Calculated properties

compound; symmetry; case; theory; remark; theoretical band gap [eV]; measured
Cs2H2STe; Pm; -; BLYP; -; 2.7; -
Al2Si2P3Br3; -; sheet; GW (G₀W₀@r²SCAN); -; 4.2; -
monoclinic Cr2Cs2O7; C2/c; -; HSE06 hybrid DFT; -; 4.4; -
monoclinic BaNiS2O8; C2/m; -; HSE06 hybrid DFT; -; 5.8; -
Hf3Si; -; (111)-oriented slab, around 7 Å in thickness; DFT (PBEsol); -; 0.0; -
trigonal TaCrLaO6; P-31c; -; HSE06 hybrid DFT; -; 2.3; -
rhombohedral Ni4P3S5; R3; -; HSE06 hybrid DFT; -; 0.0; -
L21 Co2FeGe; -; +1.6% [111] uniaxial strain; r2SCAN meta-GGA; -; 0.0; -
hexagonal AgHF2; P63/mmc; (0001) plane strained biaxially by +1.6%; HISS; -; 4.7; -
tetragonal Al4Co2Mn; P4/mmm; -; PBEsol+DMFT; not the ground state; 0.0; -
zinc-blende CdS; -; -; HSE06 hybrid DFT; -; 2.1; band gap = 2.42 eV (sphalerite, 298 K)
hexagonal ScSb; P63/mmc; external pressure of 2 GPa; DFT (PBEsol); -; 0.0; -
orthorhombic CdSr3Br8; C222; -; HSE06 hybrid DFT; -; 4.8; -
Ba4PdSBr2; P2/m; -; HSE06 hybrid DFT; -; 0.0; -
orthorhombic Al6As5Sb; Pmm2; -; B3PW91; -; 2.0; -
trigonal AlAgS2; P3m1; +1% [11-20] uniaxial strain; r2SCAN meta-GGA; -; 2.3; unstrained AlAgS2 (I-42d): band gap = 3.13 eV (single crystal, room-temperature gap)
Fe3MoAl2; P3m1; -; HSE06 hybrid DFT; -; 0.0; -
rhombohedral In2S; R-3m; -; HSEsol; -; 0.0; -
orthorhombic NbKO3; Amm2; -; HSE06 hybrid DFT; -; 3.4; -
tetragonal AuCuRb2F6; I4/mmm; -; HSE06 hybrid DFT; -; 2.5; -
monoclinic TiNaRb3O4; P21/c; -; HSE06 hybrid DFT; -; 4.9; -
triclinic C16H15N5O; P-1; -; r²SCAN+rVV10; -; 2.7; -
triclinic SnLa12Ge4S28; P1; -; HSE06 hybrid DFT; -; 2.4; -
monoclinic Rh2BeSiS6; P21/c; non-spin-polarized; r²SCAN+rVV10; -; 0.8; -